Calculated properties

According to r2SCAN+rVV10, tetragonal CsRbCa<sub>2</sub>Sb<sub>2</sub> (#99) has a n(Sb 5p) per atom summed over filled states of 4.9 and a barycentre of the filled part of the Sb 5p band referenced to the valence band edge E<sub>v</sub> of -0.50 eV.

At the r²SCAN level, tetragonal La<sub>2</sub>Au<sub>4</sub>AlGe<sub>3</sub> (#115) shows a G-modulus of 39.8 GPa, a Young modulus of 106 GPa, a Poisson's ratio of 0.33, a mass per unit volume of 10.4 g/cm3, an incompressibility K of 101 GPa and a universal anisotropy of 0.50.

According to r²SCAN, zirconium-copper-aluminum metallic glass (54 at.% Zr, 28 at.% Cu and 18 at.% Al) (remark: a learned potential made the glass) has a Kubo-Greenwood resistivity at room temperature of 177 μΩ cm.

According to optB86b-vdW, rhombohedral GeTe has a cell volume per atom of 27.4 Å^3/atom. In the lab, GeTe (Fm-3m) shows a volume of 27.16 Å³/atom (diffraction).

At the r²SCAN level, IrPSe (Pca21) shows a B/G of 1.50, a longitudinal sound velocity v<sub>L</sub> of 5.84 km s⁻¹, a sound velocity v<sub>T</sub> (shear mode) of 3.47 km s⁻¹, a v<sub>m</sub> of 3.85 km s⁻¹, a Debye characteristic temperature of 449 K and a minimum phonon thermal conductivity of 1.1 W/m-K.

At the r²SCAN level, orthorhombic Sc<sub>2</sub>IrPdGa<sub>4</sub> (#38) shows a C44 of 32.0 GPa, a C55 of 64.6 GPa and a C66 of 82.6 GPa.

At the r²SCAN level, orthorhombic Y<sub>2</sub>NiGe (#38) shows a frequency of the lowest Γ-point optical mode (negative values denote imaginary frequencies) of 111.9 cm-1.

According to HSE, tetragonal Al<sub>3</sub>BN<sub>2</sub>P<sub>2</sub> (#115) (+1.6% biaxial strain in the (001) plane) has a lattice constant a of 3.371 angstrom, a lattice parameter c of 9.154 angstrom, a mass per unit volume of 2.901 g/cm3, an avg. NN distance r<sub>NN</sub> of 1.966 angstrom, a shortest Al–X distance (X in the first shell) of 1.934 angstrom and a longest Al–neighbour distance in the first coordination sphere of 1.954 angstrom.

According to r2SCAN+U, trigonal NiZrTeO<sub>6</sub> (#163) (at 300 K) has an a-axis lattice thermal conductivity of a single 100 nm grain of 3.4 W/m-K, a κ<sub>L</sub> along b in a single 100 nm grain of 3.4 W/m-K and a grain-interior phonon thermal conductivity parallel to c at 100 nm grain size of 3.0 W/m-K.

At the r2SCAN+U+rVV10 level, trigonal Tl<sub>3</sub>CdMn<sub>2</sub>Cl<sub>9</sub> (#164) shows a maximum spin moment within an atomic sphere of 4.43 μ_B.

At the r2SCAN+rVV10 level, cubic AlSb(111)A/rhombohedral Sb<sub>2</sub>Te<sub>3</sub>(0001), coincidence cell 2 shows a work of separation W<sub>sep</sub> of 0.492 J/m^2, a minimum atom–atom distance between film and substrate of 2.81 angstrom and a dipole potential step across the interface of 0.110 eV.

According to r2SCAN+rVV10, UNBr (P4/nmm) has an average QTAIM charge of U of 2.25 e, an average QTAIM charge of N of -1.55 e and an average QTAIM charge of Br of -0.70 e.